La2AgAuGe2 (lanthanum silver gold germanide) [P-6m2] was studied in r²SCAN, where its volume equals 24.1 Å³/atom.
Within r²SCAN+rVV10, AsHSr [R3m] (-1.5% biaxial strain in the (0001) plane) is found to have a volume of 21.7 Å³/atom.
Within PET-OMAD-S+D3(BJ) (machine-learned potential), As4In5Sb [I-4m2] (+2.4% uniaxial strain along [001]) is found to have a volume of 28.7 Å³/atom.
Within r²SCAN, As2C2Ti3V [P3m1] is found to have a volume of 12.8 Å³/atom.
Within PET-OMat-S (machine-learned potential), intermetallic PdZn2Al [P63/mmc] is found to have a volume of 15.8 Å³/atom.
K2Pu2O7 (potassium plutonium oxide) [C2/c] was studied in r²SCAN, where its volume equals 16.5 Å³/atom.
Within HSE12s, Ca2Os2Ge2C [C2/m] is found to have a volume of 18.0 Å³/atom.
Within rVV10, ZrTiSe4 (zirconium titanium selenide) [P2/m] (-3% biaxial strain in the (001) plane) is found to have a volume of 23.1 Å³/atom. As measured, unstrained ZrTiSe4 (P2/m) has a volume of 23.13 Å³/atom (diffraction).
Hf2Ni2P4Pd2Ti [Pm] was studied in r²SCAN, where its volume equals 15.1 Å³/atom.
Ge2Ni4Si2Zr3 [Immm] was studied in r²SCAN+rVV10, where its volume equals 14.4 Å³/atom.
intermetallic Sr2MgPd3Ga4 [P-4m2] was studied in r²SCAN, where its volume equals 20.7 Å³/atom.
KO8S2Sc [P-3m1] was studied in r²SCAN, where its volume equals 15.0 Å³/atom.
Hf2NbFe4Ge4 (hafnium niobium iron germanide) [Immm] (no spin) was studied in r²SCAN, where its volume equals 14.3 Å³/atom.
Within r²SCAN+U+rVV10, Rb2KMn3Br9 [R-3m] is found to have a volume of 30.3 Å³/atom.
Within r²SCAN, Ca3Tm2UN6 [C2/m] is found to have a volume of 14.4 Å³/atom.
Within GGA-PBEsol, intermetallic Ta2Pd [I4/mcm] is found to have a volume of 17.0 Å³/atom.
HfSnS4 (hafnium tin sulfide) [P-4m2] was studied in GGA-PBEsol, where its volume equals 22.6 Å³/atom.
intermetallic Ca3ZnIn3 [C2/m] was studied in r²SCAN, where its volume equals 28.0 Å³/atom.
Within r²SCAN, FLuO [P4/nmm] is found to have a volume of 12.6 Å³/atom.
Y3NiAl3Ge2 (yttrium nickel aluminum germanide) [P-62m] was studied in r²SCAN, where its volume equals 19.3 Å³/atom. In experiments on it, the volume is 19.31 Å³/atom (diffraction).
Within r²SCAN+rVV10, Ga2GeSe2Si [R3m] is found to have a volume of 23.6 Å³/atom.
Within r²SCAN, Sc9Al3N2 (scandium aluminum nitride) [P-3m1] is found to have a volume of 18.5 Å³/atom.
Ge3Te4 [R-3m] was studied in r²SCAN+rVV10, where its volume equals 27.2 Å³/atom.
Within r²SCAN+U, CaFeO24P6Sb2Ti [R3] is found to have a volume of 12.8 Å³/atom.
ScTiSb (scandium titanium antimonide) [I4/mmm] was studied in r²SCAN, where its volume equals 21.3 Å³/atom.
Within r²SCAN+rVV10, Al2SiGeTe6 [Cm] is found to have a volume of 29.6 Å³/atom.
Within r²SCAN+U, CrHfTaO6 (chromium hafnium tantalum oxide) [P42nm] is found to have a volume of 11.4 Å³/atom.
intermetallic Ni2PdCuIn2 [P-6m2] was studied in r²SCAN+rVV10, where its volume equals 14.7 Å³/atom.
Within r²SCAN+U, Mn3Na3O10Si2 [Pm] is found to have a volume of 12.9 Å³/atom.
intermetallic MoRh [P4/mmm] was studied in HSE12s, where its volume equals 14.1 Å³/atom.
Cs3KPb2F9 (cesium potassium lead fluoride) [P-3m1] was studied in r²SCAN, where its volume equals 21.9 Å³/atom.
Within r²SCAN, Zr2NbSi2 (zirconium niobium silicide) [P4/mbm] is found to have a volume of 17.8 Å³/atom.